{"compound": "Hf₄Co₂In₃Ga₂", "space_group": "P2/m, No. 10", "method": "r2SCAN", "formation energy per atom [eV/atom]": -0.4}
{"compound": "HgMn₃Se₃Te", "space_group": "P3m1, No. 156", "method": "r2SCAN+rVV10", "remark": "not the ground state", "formation energy per atom [eV/atom]": -0.6}
{"compound": "LiVRuSi", "space_group": "F4̄3m, No. 216", "method": "r2SCAN", "formation energy per atom [eV/atom]": -0.5}
{"compound": "Ta3Te2", "space_group": "I4/mmm", "method": "r2SCAN", "formation energy per atom [eV/atom]": -0.3}
{"compound": "Bi12Se19", "space_group": "C2/m", "method": "r2SCAN+rVV10", "formation energy per atom [eV/atom]": -0.4}
{"compound": "BaS3", "space_group": "P-421m", "method": "r2SCAN+rVV10", "formation energy per atom [eV/atom]": -1.3}
{"compound": "CuBe₂BS₄", "space_group": "I4̄2m, No. 121", "method": "r2SCAN", "formation energy per atom [eV/atom]": -0.8}
{"compound": "BaAuInO4", "space_group": "C2/c", "method": "r2SCAN", "formation energy per atom [eV/atom]": -1.6}
{"compound": "Li₂SiTe₃", "space_group": "Imm2, No. 44", "method": "HSE06", "formation energy per atom [eV/atom]": -0.6}
{"compound": "ScCm₂TaO₇", "space_group": "Imma, No. 74", "method": "r2SCAN", "formation energy per atom [eV/atom]": -3.5}
{"compound": "Sr15LaTa7TcO24N8", "space_group": "P1", "method": "r2SCANh", "formation energy per atom [eV/atom]": -2.7}
{"compound": "YbCuIn2", "space_group": "Cmcm", "method": "PBEsol", "formation energy per atom [eV/atom]": -0.4}
{"compound": "Gd₂CoAl₄Ge₂", "space_group": "I4/mmm, No. 139", "method": "r2SCAN", "formation energy per atom [eV/atom]": -0.7}
{"compound": "TiMo₂Al₂", "space_group": "P4/mbm, No. 127", "method": "mBEEF", "formation energy per atom [eV/atom]": -0.3}
{"compound": "Ba₁₀CuRu₄O₂₀", "space_group": "I4/m, No. 87", "method": "r2SCAN+U", "formation energy per atom [eV/atom]": -2.4}
{"compound": "TlSbSe₂", "space_group": "R3̄m, No. 166", "method": "r2SCAN+rVV10", "formation energy per atom [eV/atom]": -0.4}
{"compound": "Ba4GaBi", "space_group": "C2/c", "method": "r2SCAN", "formation energy per atom [eV/atom]": -0.6}
{"compound": "KIn₃", "space_group": "Cmcm, No. 63", "method": "r2SCAN", "formation energy per atom [eV/atom]": -0.2}
{"compound": "CaRhGeSi₂", "space_group": "I4mm, No. 107", "method": "LDA+SOC", "formation energy per atom [eV/atom]": -0.7}
{"compound": "MnGa₄", "space_group": "Im3̄m, No. 229", "method": "r2SCAN", "formation energy per atom [eV/atom]": -0.1}
{"compound": "CoNiP", "space_group": "P4/nmm, No. 129", "method": "r2SCAN+rVV10", "formation energy per atom [eV/atom]": -0.5}
{"compound": "Sr₇In", "space_group": "Cmcm, No. 63", "method": "r2SCAN", "formation energy per atom [eV/atom]": -0.2}
{"compound": "Sr₃InO", "space_group": "Pm3̄m, No. 221", "method": "HSE06", "formation energy per atom [eV/atom]": -1.3}
{"compound": "C₁₂H₁₂N₂Te₂", "space_group": "P1̄, No. 2", "method": "r2SCAN+rVV10", "formation energy per atom [eV/atom]": 0.0}
{"compound": "Au₃GeBi₂", "space_group": "I4/mmm, No. 139", "method": "HSE06", "formation energy per atom [eV/atom]": 0.1}
{"compound": "CsMgCl₃·6H₂O", "space_group": "C2/c, No. 15", "method": "r2SCAN", "formation energy per atom [eV/atom]": -1.3}
{"compound": "BiTeI", "space_group": "P3̄m1, No. 164", "method": "rev-vdW-DF2", "formation energy per atom [eV/atom]": -0.3, "measured": "BiTeI (P3m1): formation enthalpy -0.2853 eV/atom (298 K, EMF data of Aliev and Babanly 2008)"}
{"compound": "YHSe", "space_group": "P-6m2", "method": "r2SCAN+rVV10", "formation energy per atom [eV/atom]": -1.7}
{"compound": "KAgCdS₂", "space_group": "P2/c, No. 13", "method": "PBEsol", "formation energy per atom [eV/atom]": -0.7}
{"compound": "C₂₀H₁₂F₆O₄", "space_group": "P1̄, No. 2", "method": "r2SCAN+rVV10", "formation energy per atom [eV/atom]": -0.4}
{"compound": "Sr₂Ru₂Ge₂C", "space_group": "C2/m, No. 12", "method": "r2SCAN", "formation energy per atom [eV/atom]": -0.5}
{"compound": "Cu₄AlS₄", "space_group": "I4̄2m, No. 121", "method": "r2SCAN", "formation energy per atom [eV/atom]": -0.5}